Simulation summary

Formula	Symmetry	System	Method	Remark	Result	experiment
RbPaOSe2	P21/m, no. 11	-	r2SCAN+rVV10	-	principal EFG component V_zz at the Rb site 3.08 ×10²¹ V/m²; EFG asymmetry parameter η at the Rb site 0.06; magnitude of C_Q(Rb) 9.93 MHz; maximum rubidium nuclear quadrupole resonance (NQR) frequency 4.97 MHz; principal EFG component V_zz at the Pa site 10.6 ×10²¹ V/m²; EFG asymmetry parameter η at the Pa site 0.98	-
RbPtP	P-6m2, no. 187	-	r2SCAN+rVV10	-	Bader partial charge averaged over Rb sites 0.75 e; Bader partial charge averaged over Pt sites -0.61 e; Bader partial charge averaged over P sites -0.15 e	-
amorphous ZnSnO3	-	Cu interstitial (Cu_i), average over sites	HSE06 hybrid DFT	this method failed its lab check; a learned potential made the glass; only 1 of 6 sites gave a value	defect U_eff, charge state +1 0.92 eV; defect U_eff, charge state 0 -0.41 eV	-
MgTaVCoIr2Sb3	Cm, no. 8	-	r2SCAN meta-GGA	-	mass per unit volume 10.52 g/cm³; E_hull (compound itself excluded from the hull) 29 meV atom⁻¹; cohesive energy 5.03 eV atom⁻¹	-
GeTe2	I-42d	(110) surface, 8.3 Å film	SCAN	-	computed E_gap 0.21 eV	GeTe2 (amorphous): optical gap 0.85 eV (film, as-deposited, 100 nm thick, Tauc plot)
C2H8Cl2N4NiS2	Cc	-	r2SCAN+rVV10	-	slope of E_g versus pressure -55.8 meV/GPa; computed volume deformation potential of the band gap a_V 0.82 eV; computed rate of change of the minimum vertical gap with the natural logarithm of volume 0.86 eV; logarithmic volume derivative of the magnetic moment 0.02; hydrostatic bulk modulus 14.6 GPa	-
Ge3Si5	R3m	-0.8% uniaxial strain along [0001]	GFN1-xTB (tight binding)	-	softest optical mode frequency at q = 0 (negative if unstable) 51.96 cm⁻¹	-
Pd5Pt6Ag	Immm	-	r2SCAN meta-GGA	-	K_0 213 GPa	-
Heusler Pd2HfSn	-	Mössbauer hyperfine parameters of 119Sn	r2SCAN meta-GGA	-	Sn Mössbauer isomer shift with respect to CaSnO3 or SnO2 1.31 mm/s; quadrupole splitting ΔE_Q of Sn 0.00 mm/s	-
trigonal tin diselenide (0001)/orthorhombic AlInN2(110) [wurtzite (10-10)]	-	-	r2SCAN+rVV10	-	work of separation 0.743 J/m²; minimum interfacial distance 1.92 angstrom; interfacial dipole energy 0.887 eV	-
MnTaSe4	P2/m, no. 10	-	HSE06 hybrid DFT	-	computed E_gap 0.00 eV	-
SrLaMg2Ni	P4/mmm	-	r2SCAN meta-GGA	-	magnitude of C_Q(La) 20.0 MHz; maximum lanthanum nuclear quadrupole resonance (NQR) frequency 4.28 MHz; principal EFG component V_zz at the Mg site -2.84 ×10²¹ V/m²; EFG asymmetry parameter η at the Mg site 0.38; magnitude of C_Q(Mg) 13.7 MHz; maximum magnesium nuclear quadrupole resonance (NQR) frequency 3.99 MHz	-
C24H32N6O2S4	P-1	-	r2SCAN+rVV10	-	formation energy per atom -0.09 eV atom⁻¹	-
LiPdGaF6	P-31c, no. 163	-	r2SCAN meta-GGA	-	K_0 86 GPa	-
Y6PdAs2Se3	C2/m, no. 12	-	r2SCAN meta-GGA	-	mean atoms-in-molecules (AIM) basin volume for Y 15.9 Å3; mean atoms-in-molecules (AIM) basin volume for Pd 33.5 Å3; mean atoms-in-molecules (AIM) basin volume for As 33.0 Å3; mean atoms-in-molecules (AIM) basin volume for Se 32.5 Å3	-
Cu2InSi	P21/m, no. 11	-	r2SCAN meta-GGA	-	PDOS(E_F) of copper 3d orbitals per eV per atom of Cu 0.093; PDOS(E_F) of indium 5s orbitals per eV per atom of In 0.092; PDOS(E_F) of indium 5p orbitals per eV per atom of In 0.24; PDOS(E_F) of silicon 3p orbitals per eV per atom of Si 0.39	-
HoP5	P21/m, no. 11	-	r2SCAN meta-GGA	-	electron effective mass at 14° from the normal to the bc plane 0.34 mₑ; electron m* at 14° relative to the c axis 0.44 mₑ; m_e* along b 1.0 mₑ	-
tetragonal BiOCl	-	S-on-Cl substitution (S_Cl)	r2SCAN+rVV10 with HSE06 band edges	further charges may be stable	zero-phonon line (ZPL) for electron capture at q = 0 2.28 eV; E_rel (e⁻ capture at q = 0) 0.78 eV; mean energy of the phonons coupled to electron capture by a center of charge 0 33 meV; HR factor S, lower limit (e⁻ capture, charge state 0) 23.4; classical electron capture barrier ΔE_b (initial charge 0) 0.73 eV; photoluminescence peak energy for radiative recombination of a conduction-band electron with the defect in charge state 0 1.50 eV	-
Sr6CaZr(BO3)6	R-3	-	r2SCAN meta-GGA	without LO-TO splitting	highest phonon wavenumber at q = 0 (without LO–TO splitting) 1352 cm⁻¹	-
InPu2Br6	P-31m, no. 162	-	r2SCAN+U	-	mean atoms-in-molecules (AIM) basin volume for In 33.8 Å3; mean atoms-in-molecules (AIM) basin volume for Pu 23.3 Å3; mean atoms-in-molecules (AIM) basin volume for Br 43.3 Å3	-
tetragonal CdZnTe2(100) [zincblende (110)] grown on tetragonal Si3Ge(112) [diamond structure (110)]	-	-	r2SCAN+rVV10 with HSE06 band edges	-	hole barrier from CdZnTe2 into Si3Ge -0.71 eV; electron barrier from Si3Ge into CdZnTe2 -0.01 eV	-
Eu3Sb4S9	Pnma, no. 62	-	DFT-LDA	-	mean atomic volume 22.3 Å3/atom	volume 24.77 Å³/atom (diffraction)
LiBSe2	I-42d, no. 122	-	r2SCAN meta-GGA	-	formation energy relative to the convex hull 9 meV atom⁻¹; cohesive energy 3.87 eV atom⁻¹; mass per unit volume 4.10 g/cm³	-
C11H14BrNO3	P21, no. 4	-	r2SCAN+rVV10	-	closest H–O contact distance 0.98 angstrom; closest C–H contact distance 1.09 angstrom; closest C–N contact distance 1.16 angstrom; smallest carbon–carbon separation d_min 1.33 angstrom; closest C–O contact distance 1.41 angstrom; closest C–Br contact distance 1.91 angstrom	-